Computed values

LiPt (P-6m2, #187) was studied in PBEsol, where its out-of-plane (c-axis) ρλ product equals 29.21 10⁻¹⁶ Ω m².
O incorporated on the N sublattice in willemite-II trisilicon tetranitride (on 1 of 16 sublattice sites) was studied in PBE, where its a-axis lattice constant equals 6.510 angstrom, its avg. dopant–NN distance (3 neighbors) equals 1.836 angstrom and its ΔV/V (per-atom volumes) equals 0.988 %.
NiBeSi3 (R3m, #160) was studied in r2SCAN, where its magnetic moment per atom equals 0.0 μB per atom.
chalcopyrite CuAlS2 (I-42d) was studied in PBEsol, where its elastic stiffness coefficient c44 equals 49.57 GPa, its VRH Poisson's ratio equals 0.325, its aggregate compressional wave velocity VP equals 6.248 km/s, its transverse elastic wave velocity in the polycrystal equals 3.180 km/s and its θD from elastic constants equals 404.3 K.
K4SrSi3O9 (Ama2, #40) was studied in r2SCAN, where its E_f equals -2.8 eV/atom.
When NaYS2 (R-3m) at ambient pressure is measured, the highest zone-centre phonon is 279 cm⁻¹ (powder, Raman). NaYS2 (sodium yttrium sulfide) (R-3m, #166) (pressurized to 2 GPa) was studied in PBEsol (remark: without LO-TO splitting), where its highest-frequency Γ mode without LO–TO splitting equals 281 cm-1.
Within r2SCAN, CoGeO4 (Cmmm, #65) is found to have a mean atomic volume of 9 Å³/atom.
Within r2SCAN, KLaMn4As4 (P4/mmm, #123) is found to have a mean atomic volume of 22 Å³/atom.
Within HSE06, InAl2P2As (I-4m2) (on the lattice of GaAl2P2As) is found to have a calculated band gap of 2.1 eV.
Measurements on MnPt (P4/mmm) find an ordered moment of 4.3 μB (powder, for Mn, 295 K, neutron diffraction). L10 platinum manganese was studied in r2SCAN, where its largest atomic magnetic moment equals 4.04 μ_B, its saturation magnetisation μ_0M_s equals 0.00 T, its absolute spin polarisation at the Fermi level equals 0.0 % and its E(lowest non-FM order) − E(FM) equals -185 meV per magnetic atom.
Within r2SCAN, NbMo (Pm-3m, #221) (remark: doubtful) is found to have an average band velocity magnitude at EF of 8.579 10⁵ m/s.
TiTaCN (P4/mmm, #123) was studied in PET-OMAD-S (machine-learned potential) (remark: without LO-TO splitting), where its highest-frequency Γ mode without LO–TO splitting equals 647 cm-1.
In the lab, Rb2CO3 (P21/c) shows a formation enthalpy of -273.22 kcal/mol (298 K). Rb2CO3 (dirubidium carbonate) (Pnma, #62) was studied in r2SCAN+rVV10, where its E_f equals -1.9 eV/atom.
calcite-type scandium orthoborate was studied in G₀W₀@r2SCAN, where its minimum direct G0W0 band gap (r2SCAN starting point) equals 7.61 eV and its difference between the direct and fundamental band gaps (G0W0 from r2SCAN) equals 0.00 eV.
Co2AsTe2 (P63/mmc, #194) was studied in r2SCAN+rVV10, where its mean atomic volume equals 19 Å³/atom.
BaMg2Zn2 (I4/mmm, #139) was studied in r2SCAN, where its mean atomic volume equals 26 Å³/atom.
Within r2SCAN, LaCuBeSi2 (I-4m2) is found to have a ρ_calc of 5.37 g/cm3, an E_hull (compound itself excluded from the hull) of 22 meV/atom, a cohesive energy of 4.70 eV/atom and a DOS at the Fermi level of 0.23 per eV per atom.
Within PBE, AuCu3-type ScGa3 (lattice parameters set to ScAl3 values) (remark: doubtful) is found to have an average band velocity magnitude at EF of 6.345 10⁵ m/s.
Within r2SCAN+U, Ba2VWO6 (Fm-3m, #225) is found to have a ρ_calc of 7.65 g/cm3.
In experiments on BiB3O6 (C2), the density is 5.033 g/cm³ (α, single crystal). Within r2SCAN+rVV10, BiB3O6 (BiBO) (C2, #5) is found to have a ρ_calc of 5.17 g/cm3, an E_hull (compound itself excluded from the hull) of 31 meV/atom and a cohesive energy of 6.15 eV/atom.
NaLi4Sb (P6/mmm, #191) was studied in r2SCAN, where its mean atomic volume equals 20 Å³/atom.
In the lab, unstrained RbF (Fm-3m) shows a band gap of 10.4 eV. Within HSE06@PBE, RbF (rubidium fluoride) (Fm-3m, #225) (lattice parameters set to CsF values) is found to have a calculated Eg^dir of 7.137 eV.
B2 LuAu (Pm-3m) was studied in r2SCAN, where its electron-phonon resistivity at 300 K equals 18 uOhm cm.
Within r2SCAN, TiMnRh2 (Fm-3m) is found to have an E_f of -0.8 eV/atom.